Computed values

KLuO₂ (R3̄m) by DFT-r2SCAN → electron effective mass 0.59 mₑ
Al₃P₂Sb (I4̄m2), (001) biaxial strain, ε = -0.8% by RPBE → electron effective mass 0.36 mₑ
B1 calcium sulfide by DFT-PBE → electron effective mass 0.43 mₑ
AlBN2 (R3m) by DFT-PBE → electron effective mass 0.43 mₑ
h-boron nitride (P6₃/mmc), (0001) biaxial strain, ε = -2% by non-SCC DFTB+LJ (tight binding) → electron effective mass 0.53 mₑ
BeZnS₂ (P4̄m2) by DFT-PBE (remark: doubtful) → electron effective mass 0.43 mₑ
antifluorite Rb2Se (Fm-3m) by rSCAN → electron effective mass 0.33 mₑ
AgNbS₂ (P6₃/mmc) by r²SCAN+rVV10 → electron effective mass 0.43 mₑ
B₄PN₃ (Cm) by DFT-PBEsol → electron effective mass 0.43 mₑ
zinc-blende cadmium selenide (F4̄3m), ε_[001] = -1.6%, uniaxial by DFT (LDA) → electron effective mass 0.05 mₑ [measured: CdSe (F-43m): electron mass = 0.119 m_e (film, doped, 10.5 nm, 4.2 K, cyclotron resonance)]
ordered Sc₀.₇₅Al₀.₂₅N (I4/mmm), (001) biaxial strain, ε = +0.5% by LAK → electron effective mass 0.31 mₑ
CaCSe₃ (R3̄c) by DFT-PBE → electron effective mass 0.80 mₑ
BaPb₃Se₄ (Pm3̄m) by r²SCAN+rVV10 → electron effective mass 0.18 mₑ
ScCuS₂ (P3m1), ε_[0001] = +1.6%, uniaxial by DFT-PBEsol → electron effective mass 0.65 mₑ
ordered In₀.₅Sc₀.₅N (P4̄m2) by revPBE → electron effective mass 0.27 mₑ
Ca₃MgSi₂ (Pmc2₁) by r²SCAN+rVV10 → electron effective mass 0.67 mₑ
cadmium indium selenide (CdIn₂Se₄) (R3̄m) by DFT-r2SCAN → electron effective mass 0.12 mₑ [measured: CdIn2Se4 (phase not stated): electron mass = 0.15 m_e]
LiAuIn₂Se₄ (I4̄) by DFT-PBE → electron effective mass 0.06 mₑ
zinc-blende beryllium selenide, (001) biaxial strain, ε = -1.5% by DFT-PBE → electron effective mass 0.35 mₑ
Be2Al2SnO7 (R32) by r²SCAN+rVV10 → electron effective mass 0.57 mₑ
Al3SbAs2 (I-4m2) by DFT-PBEsol (remark: doubtful) → electron effective mass 0.33 mₑ
rock-salt magnesium selenide by PBEsol+D3 → electron effective mass 0.29 mₑ
antiperovskite Ca3NBi (Pm-3m) by DFT-PBEsol → electron effective mass 0.12 mₑ
LuCrSeS (Cm) by DFT-r2SCAN → electron effective mass 0.80 mₑ